Computed values

Y$_3$InO$_6$ in Cmc2$_1$ by r2SCAN with spin–orbit coupling → r2SCAN gap with SOC 3.05 eV [expt.: Y1.5In0.5O3 (alloy, Ia-3): band gap = 4.7 eV (film, UV-vis transmission)]
MgInNO in Pmc2$_1$ by DFT-PBEsol (remark: doubtful) → hole conductivity effective mass (directional harmonic mean) 1.521 mₑ
KIn$_2$Sn$_2$Cl$_7$ in Imm2 by r2SCAN+rVV10 → density of states effective mass for electrons 4.2 mₑ, effective density of states in the conduction band at room temperature 2.2e+20 cm^-3, energy separation between the two lowest conduction bands 0.02 eV, effective mass of holes 0.70 mₑ, DOS effective mass m*$_{DOS}$ (holes) 2.0 mₑ, effective density of states at the valence band edge at room temperature 6.9e+19 cm^-3
Ba$_5$Al$_5$Sn in P$\bar{6}$m2 by DFT-r2SCAN → tin electric field gradient (V$_{zz}$) 2.96 ×10²¹ V/m², η$_Q$(Sn) 0.00
Mg$_2$Ni$_3$P in R$\bar{3}$m by DFT-r2SCAN → intensity reflection coefficient at 450 nm 48 %, intensity reflection coefficient at 550 nm 57 %, intensity reflection coefficient at 633 nm 61 %, intensity reflection coefficient at 650 nm 61 %
Si$_4$GeSn$_3$ in Pmm2 by DFT-PBEsol → lowest optical-branch frequency at the BZ center (negative for an imaginary mode) 61.13 cm-1
La6MgGa in I4/mmm by DFT-r2SCAN → modulus of rigidity (G) 17.3 GPa, tensile modulus 43.8 GPa, Poisson's ratio 0.26, crystal density 5.69 g/cm3, bulk modulus −V(∂P/∂V) 30.9 GPa, universal elastic anisotropy index 2.9
Li$_2$BaAsP in I4mm by r2SCAN shifted to the HSE06 gap → refractive index at 589 nm (E ⊥ c) 3.18, refractive index n in the crystallographic c direction at λ = 589 nm 4.31
Rh2TaAl in P4/mmm by DFT-r2SCAN (remark: metallic, and in good metals electrons carry most of the heat) → bulk-to-shear modulus ratio 2.01, longitudinal elastic wave velocity (v$_l$) 5.75 km/s, speed of sound (transverse waves) 3.15 km/s, average speed of sound 3.51 km/s, T$_{Debye}$ 429 K, minimum lattice thermal conductivity 1.1 W/(m K)
defect chalcopyrite HgGa$_2$Se$_4$ in I$\bar{4}$ by r2SCAN+rVV10 and r2SCAN → phonon frequency ω of the mode with the highest Raman intensity 140 cm-1, Raman peak area percent (strongest line) 59, scattering efficiency of the strongest Raman line 4200 ×10⁻⁹ per cm per sr, total Raman efficiency S$_{tot}$ 7100 ×10⁻⁹ per cm per sr, orientationally averaged clamped-ion permittivity 7.60
Y2NiCu3Ge4 in P-4m2 by DFT-r2SCAN → L* value 77, CIELAB a* 1, colour coordinate b* 1, C* 1
Ca$_4$H$_7$F in P$\bar{4}$3m by MS2 → hole conductivity effective mass (directional harmonic mean) 0.439 mₑ, ΔH$_{mix}$ relative to CaF$_2$ (Fm$\bar{3}$m) and CaH$_2$ (Fm$\bar{3}$m) -1.313 meV/atom
Ca$_2$SnIrO$_6$ in P2$_1$/c, gap: own, wavelength: 248, period: 100, width: 30, height: 150 by r2SCAN with the gap of VASP's r2SCAN, with independent particles → n (film, λ = 248 nm) 2.57, film k at 248 nm 0.65
Sc$_7$Sb$_2$Te$_2$ in Imm2 by DFT-r2SCAN → total DOS at the Fermi energy calculated with SOC 0.69 per eV per atom
CsCrP2S7 in C2 by r2SCAN and HSE06 → ε(0) 8.0
MoFePt$_2$ in I4/mmm by DFT-r2SCAN → net magnetization 0.50 μ_B/atom
TiCrGaC in P-6m2 by DFT-r2SCAN → titanium electric field gradient (V$_{zz}$) 2.30 ×10²¹ V/m², η$_Q$(Ti) 0.00, magnitude of C$_Q$(Ti) 13.7 MHz, max. NQR freq. (Ti) 2.95 MHz, chromium electric field gradient (V$_{zz}$) 0.99 ×10²¹ V/m², η$_Q$(Cr) 0.00
K$_3$Tl$_2$PaSe$_6$ in C2/m by r2SCAN+rVV10 → ε$_1$ at 633 nm 6.0, imaginary relative permittivity (2nk) at 633 nm 4.5
Cr$_2$GaC in P6$_3$/mmc by MS2 → Cr spin moment 1.70 μ_B
BaSrLaBiO$_6$ in P$\bar{1}$ by r2SCAN+rVV10 → calculated electronic band gap 2.63 eV
C17H18N4S in P-1 by r2SCAN+rVV10 → electron occupation of the 3p subshell per sulfur atom 4.4, occupied S 3p band centre relative to the VBM -1.30 eV
CdSb$_6$S$_8$I$_4$ in P$\bar{1}$ by DFT-HSE06 → calculated electronic band gap 2.14 eV
YbHfIr$_2$ in P4/mmm by DFT-r2SCAN → net magnetization 0.10 μ_B/atom
3C-SiC, $\mathrm{Vac_{C}}$–$\mathrm{Al_{Si}}$ pair by DFT-HSE06 → charge-state transition level (+/0) referenced to the VBM 2.09 eV, charge-state transition level (+/0) under the CBM 0.13 eV